Calculated properties

Formula  Symmetry  System  Theory  Remark  Result  observed
NaNCO  R3m  -  DFT-PBEsol  -  m_h* (harmonic average over directions) 2.444 m_e  -
rhombohedral KNbO3  R3m  -  DFT-PBEsol  doubtful  m_h* (harmonic average over directions) 1.560 m_e  -
Ge4SSe3  Pm  -  DFT (LDA)  doubtful  m_h* (harmonic average over directions) 0.543 m_e  -
AuScSi  No. 216  -  DFT-PBEsol  -  m_h* (harmonic average over directions) 0.358 m_e  -
ScAgS₂  No. 166  -  DFT-PBEsol  -  m_h* (harmonic average over directions) 0.309 m_e; modulus of rigidity (Hill average) 13.18 GPa; Hill-averaged Young's modulus 37.63 GPa; elastic modulus C11 147.2 GPa; elastic modulus C12 60.69 GPa  -
AlIn₂P₃  No. 44  -  revTPSS  -  m_h* (harmonic average over directions) 0.247 m_e  -
TiLi₈O₆  No. 148  -  DFT (LDA)  -  m_h* (harmonic average over directions) 1.166 m_e  -
AlInY₃N₅  No. 8  -  mBJ  -  m_h* (harmonic average over directions) 1.065 m_e  -
MgZn2O3  I-4m2  +4.5% uniaxial strain along [001], other dimensions held  DFT-PBEsol  -  m_h* (harmonic average over directions) 0.647 m_e; E_strained − E_unstrained 10.01 meV per atom; tension-positive uniaxial stress 6.853 GPa  -
2H-Si₀.₅Ge₀.₅  -  under biaxial strain of -2.4% in the (0001) plane, other dimensions fixed  GLLB-SC  -  m_h* (harmonic average over directions) 0.210 m_e  -
ordered Mg₀.₅Zn₀.₅Se  No. 156  under biaxial strain of -1% in the (0001) plane  MS2  -  m_h* (harmonic average over directions) 0.394 m_e  -
ordered Mg₂Hf₀.₅Ti₀.₅Se₄  No. 17  -  MS2  -  m_h* (harmonic average over directions) 0.579 m_e  -
NaCl-type calcium sulphide  -  -2% uniaxial deformation along [001]  DFT-PBEsol  -  m_h* (harmonic average over directions) 0.468 m_e; modulus of rigidity (Hill average) 43.37 GPa; Hill-averaged Young's modulus 106.5 GPa; E_strained − E_unstrained 4.052 meV per atom; tension-positive uniaxial stress -3.003 GPa  -
w-boron nitride  -  +0.75% shear, axes [112̄0] and [0001]  DFT-PBEsol  -  m_h* (harmonic average over directions) 0.691 m_e; E_strained − E_unstrained 0.346 meV per atom; τ_shear 2.498 GPa  -
zinc-blende aluminium antimonide  -  +1.8% shear, axes [001] and [110]  mBJ  -  m_h* (harmonic average over directions) 0.245 m_e  unstrained AlSb (F-43m): hole mass 0.4 m_e (mean value)
cubic LaAlO3  Pm-3m  +1.2% biaxial strain in the (111) plane  DFT-PBEsol  doubtful  m_h* (harmonic average over directions) 0.890 m_e  -
rutile stannic oxide  No. 136  under biaxial strain of -2.4% in the (001) plane, other dimensions fixed  DFT-PBEsol  -  m_h* (harmonic average over directions) 1.352 m_e; E_strained − E_unstrained 19.14 meV per atom; mean in-plane normal stress in the tension-positive convention -10.79 GPa  -
half-Heusler CoZrSb  -  lattice parameters set to ZrCoBi values  DFT-PBEsol  -  m_h* (harmonic average over directions) 1.279 m_e; highest spin magnetic moment among all atomic sites 0.000 μB  -
indium monobromide  No. 63  -  DFT-PBE  -  m_h* (harmonic average over directions) 0.330 m_e  -
GaScYN₃  No. 156  -  mBJ  -  m_h* (harmonic average over directions) 0.850 m_e  -
NbPb₂ScO₆  No. 38  under biaxial strain of -1% in the (001) plane  BLYP  -  m_h* (harmonic average over directions) 0.619 m_e  -
AlGa₂N₃  No. 156  under biaxial strain of +3% in the (0001) plane  DFT-PBE  -  m_h* (harmonic average over directions) 0.440 m_e; E_strained − E_unstrained 25.12 meV per atom; mean in-plane normal stress in the tension-positive convention 11.51 GPa  -
ordered AlAs₀.₇₅Sb₀.₂₅  No. 121  -  DFT (LDA)  -  m_h* (harmonic average over directions) 0.215 m_e  -
Bi2O2Se  I4/mmm  +1.5% biaxial strain in the (001) plane  DFT-PBEsol  doubtful: the gap is so narrow that the bands may be inverted  m_h* (harmonic average over directions) 0.485 m_e  unstrained Bi2O2Se (I4/mmm): hole mass 0.3 m_e (single crystal, transverse, ARPES)
TiSiC₂  No. 115  under biaxial strain of -2% in the (110) plane  BLYP  -  m_h* (harmonic average over directions) 1.258 m_e; E_strained − E_unstrained 6.823 meV per atom; mean in-plane normal stress in the tension-positive convention -4.497 GPa  -
ZnTeO₄  No. 13  -  DFT (r2SCAN)  doubtful  m_h* (harmonic average over directions) 1.696 m_e  -
cubic antiperovskite potassium auride oxide  -  under biaxial strain of -1.5% in the (001) plane, other dimensions fixed  DFT (r2SCAN)  doubtful  m_h* (harmonic average over directions) 1.939 m_e  -
HfZrSiO₆  No. 3  +1.5% uniaxial deformation along [010]  DFT (LDA)  doubtful  m_h* (harmonic average over directions) 2.286 m_e  -
Al₂ScN₃  No. 156  +2% uniaxial deformation along [0001]  PBE+D2  doubtful  m_h* (harmonic average over directions) 1.037 m_e  -
InAlSb2  Cm  -1.5% biaxial strain in the (010) plane  DFT-PBEsol  -  m_h* (harmonic average over directions) 0.138 m_e; E_strained − E_unstrained 4.199 meV per atom; mean in-plane normal stress in the tension-positive convention -1.407 GPa  -
lithium fluoride  No. 225  under uniaxial strain of +1.5% in the [001] direction, other dimensions fixed  WC  doubtful  m_h* (harmonic average over directions) 2.280 m_e  -
HfSnGe2O8  I-4m2  -  DFT-PBE  -  m_h* (harmonic average over directions) 2.625 m_e  -